Calculated properties

Formula & Symmetry & Case & experimental value & Theory & Remark & Result \\
\hline
TaVGaC & P-3m1, trigonal & - & - & r2SCAN & - & absorption cross section per unit volume of a small sphere in water from 400 to 700 nm 12 μm²/μm³; absorption cross section per unit volume of a small sphere in water from 700 to 1350 nm 5.3 μm²/μm³ \\
Sc2CdO4 & R3m, rhombohedral & - & - & r2SCAN & - & electron band mass 0.49 mₑ \\
Sr10MgRu4O20 & I4/m, tetragonal & T/K = 300 & - & r2SCAN & - & heat-carrier mean free path (median) 39 nm; median vg (heat carriers) 3.4 km/s; median relaxation time of heat-carrying phonons 9.7 ps \\
film of rhodium (001) on tantalum pentoxide (111) & - & - & - & r²SCAN+rVV10 with HSE06 band edges & - & barrier height ΦBn 1.57 eV \\
Np & P4/nmm, tetragonal & +3.6% biaxial strain in (001), no Poisson relaxation & - & r2SCAN & - & lowest zone-center optical phonon frequency (negative if imaginary) 44.28 cm⁻¹ \\
K4ZnCl6 & R-3c, rhombohedral & - & - & r²SCAN+rVV10 & - & energy above the convex hull 17 meV atom⁻¹; cohesive energy 3.27 eV/atom; density 2.46 g cm⁻³ \\
Sn2P2Se6 & P21/c, monoclinic & - & volume 25.25 Å³/atom (diffraction) & SCAN & - & cell volume per atom 26.8 Å³ per atom \\
La3GaOS5 & Pnma, orthorhombic & - & band gap 2.3 eV (diffuse reflectance) & HSE06 & - & calculated VBM–CBM gap 2.01 eV \\
Ba2Pd4AuIn3 & P-4m2 & - & - & r2SCAN & - & calculated VBM–CBM gap 0.00 eV \\
non-crystalline 37Ta2O5·34.2PbO·28.8ZrO2 & - & - & - & r²SCAN+rVV10 & a learned potential made the glass & isochoric specific heat capacity from harmonic phonons at 100 K 0.136 J/(g K); isochoric specific heat capacity from harmonic phonons at 150 K 0.191 J/(g K); isochoric specific heat capacity from harmonic phonons at 200 K 0.233 J/(g K); isochoric specific heat capacity from harmonic phonons at 250 K 0.265 J/(g K); isochoric specific heat capacity from harmonic phonons at 300 K 0.288 J/(g K); isochoric specific heat capacity from harmonic phonons at 400 K 0.318 J/(g K) \\
ZrTe2S6 & C2/m, monoclinic & - & - & r²SCAN+rVV10 & - & cell volume per atom 24.5 Å³ per atom \\
Cd6HgSe7 & R3m, rhombohedral & - & - & Stillinger-Weber (force field) & without LO-TO splitting & highest Γ-point phonon frequency 259 cm⁻¹ \\
BaGaAsO & P63mc, hexagonal & electrons as charge carriers & - & HSE06+SOC & - & thermoelectric power at 300 K and a carrier density of 1e+18 cm⁻³ -374 μV K⁻¹; thermoelectric power at 300 K and a carrier density of 1e+19 cm⁻³ -190 μV K⁻¹; thermoelectric power at 300 K and a carrier density of 1e+20 cm⁻³ -42 μV K⁻¹ \\
LiMg4Os2H13 & P63/mmc, hexagonal & Mg on the Os site & - & r²SCAN with HSE06 band edges & - & (2+/0) CTL above the VBM 2.50 eV; (2+/0) CTL below the CBM 2.09 eV \\
CsYMnCl6 & P-31c, trigonal & - & - & r2SCAN & doubtful & electron band mass 4.34 mₑ \\
reidite (ZrSiO4) & I41/a, tetragonal & neutral missing O atom, O-rich & - & r2SCAN & - & ΔEf without atomic relaxation 6.47 eV; change in total magnetic moment 0.0 Bohr magnetons \\